First-principles data

Task: estimate the r²SCAN result for SrAg2In4 in Pnma.
Answer: principal EFG component Vzz at the Sr site 2.48 ×10²¹ V/m², Sr quadrupolar asymmetry parameter ηQ 0.58, abs(CQ) for Sr 18.3 MHz and highest nuclear quadrupole resonance frequency of strontium 2.96 MHz

Q: What does HSE06 give for CsPbCO3F in P-6m2 (+1.5% biaxial strain in the (0001) plane, other dimensions held)?
A: The calculated Eg is 4.80 eV.
In experiments on unstrained CsPbCO3F (P-6m2), the band gap is 4.1 eV (experimental value quoted from Tran et al. 2014).

Q: What does r²SCAN give for CuScAs2O7 in C2?
A: The bulk elastic modulus is 115 GPa.

Q: What does r²SCAN give for ReTcO in P6_3mc?
A: The calculated Eg is 0.00 eV.

Task: estimate the r²SCAN+rVV10 result for C22H16F6O2S2 in P-1.
Answer: average QTAIM charge of C 0.23 e, average QTAIM charge of H 0.06 e, average QTAIM charge of O -1.16 e, average QTAIM charge of S 0.14 e and average QTAIM charge of F -0.68 e

Task: estimate the r²SCAN result for Li2B3O4F3 in P2_12_12_1.
Answer: largest component of the Pockels tensor 0.34 pm/V, maximum n³r 0.95 pm/V and maximum electro-optic figure of merit n³r/ε (ε along the field) 0.22 pm/V

Task: estimate the r²SCAN result for LaAc2NpO8 in P2/m.
Answer: O 2p orbital occupancy per atom 4.6 and centroid of the occupied O 2p PDOS (E_VBM = 0) -1.98 eV

Task: estimate the r²SCAN result for Au4Ge in Cmmm.
Answer: ε1 at 633 nm -11 and imaginary permittivity ε″ at 633 nm 10

Q: What does r²SCAN+rVV10 with HSE06 band edges give for a Mg vacancy defect in MgCdSe2 in P3m1 (in the growth that favours it most)?
A: The defect formation enthalpy with the Fermi energy at midgap is 1.74 eV.

Q: What does r²SCAN give for SrPdSi in P213?
A: The unscreened Drude plasma energy is 2.56 eV, the lowest volume plasmon energy Ep is 12.19 eV, the solar absorptance αs (opaque) is 47 %, the T_vis of a 10 nm film is 25 % and the interband ε2 averaged over 800–2500 nm is 28.

Q: What does r²SCAN give for Dy on GaAs(001)?
A: The specific interfacial energy is -3.62 J/m2.

Q: What does r²SCAN give for Ba2PdPt4Ge3 in P-4m2?
A: The average volume per atom is 20.9 Å3/atom.

Task: estimate the r²SCAN result for MgIrSn2 in Cmcm (-1.5% uniaxial strain along [001]).
Answer: longest Ir bond length in the first coordination shell 2.961 angstrom and average transverse strain 0.503 %

Task: estimate the r²SCAN result for copper diphosphide (CuP2) in P2_1/c.
Answer: density 4.35 g/cm³, energy relative to competing phases -23 meV atom⁻¹ and energy of cohesion 3.73 eV/atom
Measurements on it find a density of 4.2 g/cm³.

Task: estimate the r²SCAN result for ScRhPdCu in Pmmm.
Answer: interband ε2 averaged over 800–2500 nm 17

Task: estimate the r²SCAN result for Y6SbO12 in R-3.
Answer: calculated Eg 0.00 eV

Q: What does r²SCAN give for Sc5Rh6Ga in Immm?
A: The CIE L* is 73, the a* (CIELAB colour) is 5, the b* value is 13 and the CIELAB chroma is 14.

Task: estimate the r²SCAN result for Mg2VCo5B2 in P4/mbm.
Answer: plasma energy ħω_p 2.16 eV, rms band velocity at the Fermi level 2.73 ×10⁵ m/s, bulk resistivity × electron mean free path 30.9 ×10⁻¹⁶ Ω m², minimum unscreened plasma frequency 1.47 eV, ωp,max 3.12 eV and figure of merit ρλ along the optimal transport axis 15.4 ×10⁻¹⁶ Ω m²

Task: estimate the r²SCAN+U result for Sr3FeRhO6 in R-3c (at 600 K).
Answer: Λ_median of heat-carrying phonons 9.1 nm, median group velocity vg of the heat carriers 3.2 km s⁻¹ and τ_median of heat-conducting phonons 2.7 ps

Q: What does r²SCAN + spin-orbit coupling give for Na3Y3HfSe8 in R-3m?
A: The spin-orbit split-off energy is 0.44 eV, the spin splitting of the valence band is 0.00 meV, the valence-band spin-splitting coefficient α is 0.00 eV Å, the spin-orbit split-off energy of the conduction band is 0.080 eV and the spin-orbit-induced spin splitting in the conduction band is 0.00 meV.

Task: estimate the PBEsol result for CaPd2PSb in I4mm.
Answer: lowest ω_opt(Γ) (< 0 if imaginary) 38.77 1/cm, basal-plane ρe-ph at 300 K 37.08 μΩ·cm, phonon-limited resistivity along the c axis at 300 K 18.16 μΩ·cm, λ 0.529 and average distance an electron travels between collisions at 300 K 5.793 nm

Task: estimate the r²SCAN+U result for ferrous metasilicate (FeSiO3) in C2/c.
Answer: net magnetization 0.00 μB/atom

Q: What does HSE06 give for an interstitial H atom in CdPtGeO5 in C2/c (remark: further charges may be stable)?
A: The transition level ε(1+/1-) measured from the VBM is 1.70 eV and the transition level ε(1+/1-) measured down from the CBM is 0.66 eV.

Task: estimate the PET-OMat-S (machine-learned potential) result for TaMoIr4Co2 in C2 (2 + 2 superlattice).
Answer: Hill-averaged shear modulus GH 153.3 GPa, polycrystalline Young's modulus (Hill) 389.8 GPa, νH 0.272, longitudinal sound speed in the polycrystalline material 5.324 km s⁻¹, vt (polycrystal) 2.981 km s⁻¹ and Debye temperature from elastic constants 409.8 K

Task: estimate the SevenNet-l3i5 (machine-learned potential) result for Ba3SrO4 in Pm-3m.
Answer: average volume per atom 21.1 Å3/atom

Q: What does r²SCAN+D3(BJ)-ATM give for zinc silicate (Zn2SiO4) in I-42m?
A: The calculated Eg is 3.29 eV.
Measurements on Zn2SiO4 (willemite, R-3) find a band gap of 5.4 eV.

Task: estimate the r²SCAN result for Pd2Pt6Cu in P-6m2.
Answer: worst-axis resistivity scaling figure of merit ρ0 × λ 19.2 ×10⁻¹⁶ Ω m²

Q: What does r²SCAN+U give for BaCaFe4O8 in P-31m?
A: The E above hull is 0.0 meV atom⁻¹ and the density is 4.48 g/cm³.

Task: estimate the r²SCAN result for Gd2O2Te in I4/mmm.
Answer: ab-plane effective electron mass 1.7 m₀

Q: What does r²SCAN give for BaSr2Mg3 in P4/mmm?
A: The shortest Sr–Mg distance is 3.62 angstrom and the shortest Ba–Mg distance is 3.79 angstrom.

Q: What does SOGGA11 give for a Ga-for-Al substitution in Y2Cu3Zn4Al in P-4m2 (1 in 4) (remark: doubtful: it includes the strain energy of another functional's geometry)?
A: The substitution energy is 0.03 eV.

Q: What does r²SCAN with HSE06 band edges give for amorphous HfO2 with a crystalline Y overlayer, with 4.5 interfacial O atoms per nm² (remark: a learned potential made the glass; doubtful)?
A: The p-SBH is 4.584 eV.